First-principles data

[r²SCAN] ZnSe (zinc(II) selenide) in R3m: formation energy from the elements = -0.85 eV per atom; vs measured: ZnSe (F-43m): formation enthalpy -160 kJ/mol (298 K, thermochemical tables)
[GLLB-SC] Pb2Cd6S7Se in P3m1: conduction-band effective mass = 0.34 m_0
[r²SCAN] YF₃ (yttrium trifluoride) in Pm-3m: formation energy relative to the convex hull = 111 meV atom⁻¹, atomisation energy per atom = 6.06 eV per atom, crystallographic density Dx = 2.94 g/cm3; vs measured: YF3 (Pnma): cohesive energy 6.14 eV per atom (heats of formation), density 5.069 g/cm³
[r²SCAN] CuGaTi in P6₃/mmc: g(EF) = 0.61 per eV per atom
[r²SCAN] Cu₃Sn₄ in R-3m: elastic stiffness constant C11 = 118 GPa, elastic stiffness constant C12 = 69.7 GPa, elastic stiffness constant C13 = 55.1 GPa, elastic stiffness constant C33 = 132 GPa, elastic stiffness constant C44 = 34.9 GPa, elastic stiffness constant C14 = -1.9 GPa
[DSH] AlGa₂P₃ in I-4m2, +1.5% biaxial strain parallel to (001): calculated Eg = 2.16 eV
[r²SCAN] CdCr₄Se₈ in F-43m: g(EF) = 0.19 per eV per atom
[r2SCAN+rVV10] C₃H₄N₂O₂ in C2/c: formation energy relative to the convex hull = 94 meV atom⁻¹, atomisation energy per atom = 4.87 eV per atom, crystallographic density Dx = 1.79 g/cm3
[r²SCAN] C₃In₃Mo₄Sc₂ in C2/c: (ρλ)_max (worst transport axis) = 35.2 ×10⁻¹⁶ Ω m²
[HSE] Bi2NiGaO6 in R3, (0001) surface, ending in Bi over 3 O, from the bulk band edges: surface electron affinity χ = 3.40 eV
[v2-sregTM] AsCrPd in Pnma: magnetization M = 1.01 Bohr magnetons per atom
[r2SCAN+rVV10] CsYbS2 in P63/mmc, at 600 K: κL = 2.2 W/(m·K), lattice thermal conductivity without isotope scattering = 2.2 W/(m·K), polycrystalline lattice thermal conductivity (100 nm grain size) = 1.8 W/(m·K), lattice contribution to the thermal diffusivity = 1.5 mm²/s, volumetric heat capacity at constant volume = 1.47 MJ/(m³ K), anharmonic linewidth/frequency (heat-capacity-weighted, %) = 2.3
[r²SCAN] K2VTe3O12 in R-3m: Curie–Weiss temperature = -11 K
[SevenNet-l3i5 (machine-learned potential)] AgBGaKO₄ in I-4: Voigt–Reuss–Hill shear modulus = 33.16 GPa, Young's modulus E in the Hill approximation = 90.60 GPa, stiffness matrix element C11 = 180.8 GPa, stiffness matrix element C12 = 67.48 GPa, stiffness matrix element C13 = 97.74 GPa, stiffness matrix element C33 = 131.6 GPa
[r2SCAN shifted to the HSE06 gap] Ba2Sb2O7 in Imma: refractive index n along [100] at λ = 589 nm = 1.97, b-axis refractive index at 589 nm = 1.96, index of refraction along c at a wavelength of 589 nm = 1.98
[PET-OMAD-S (machine-learned potential)] TaRuGe in P-6m2: lowest optical phonon frequency at Γ (imaginary shown as negative) = 96.46 1/cm
[r²SCAN] Ba2Au3Al4Si in P-4m2: calculated energy gap including spin-orbit interaction = 0.00 eV
[r2SCAN+rVV10] C₂₀H₂₂Br₂N₂O₂ in P-1: elastic stiffness constant C45 = -4.1 GPa, elastic stiffness constant C46 = 2.2 GPa, elastic stiffness constant C56 = -1.5 GPa
[r²SCAN] Al₂LaZn in Pnma: magnitude of the Zn quadrupole coupling constant = 6.43 MHz, Zn NQR frequency ν_NQR (highest line) = 1.74 MHz
[r²SCAN] BLa₂Pt₆Sn in R-3m: CIELAB lightness L* = 79, CIELAB a* = 0.00, b* = 9, metric chroma C*ab = 9
[PBEsol+DMFT] Co₃Si in Pm-3m: maximum long-time d-shell magnetic moment in the paramagnetic phase = 0.469 μ_B, largest instantaneous d-electron local moment = 1.495 μ_B, quasiparticle mass renormalisation = 1.825
[HSE] (010) gamma-copper(II) molybdate surface, O termination above O, Cu, MoO and O, from the bulk band edges: surface IP = 8.04 eV
[r²SCAN] IO₆RbSr₂ in R-3: magnetization M = 0.00 Bohr magnetons per atom
[r²SCAN] GaGeRh₂Sr in P4/nmm: Rh–Ge nearest-neighbor distance = 2.48 angstrom, Rh–Ga nearest-neighbor distance = 2.52 angstrom, Sr–Rh nearest-neighbor distance = 3.25 angstrom